Computed values

ordered Sc₀.₄Ga₀.₂Al₀.₄N in F222, no. 22; HSE06; volume 12.1 Å³ per atom
Al₂As₂O₉Rb₂ in P1̄, no. 2; r2SCAN; volume 16.4 Å³ per atom
hexagonal Pt₃U, nonmagnetic calculation; r2SCAN; volume 17.6 Å³ per atom [measured: Pt3U (P63/mmc): volume = 17.62 Å³/atom (diffraction)]
L12 Au₃Pd; PBE0; volume 16.9 Å³ per atom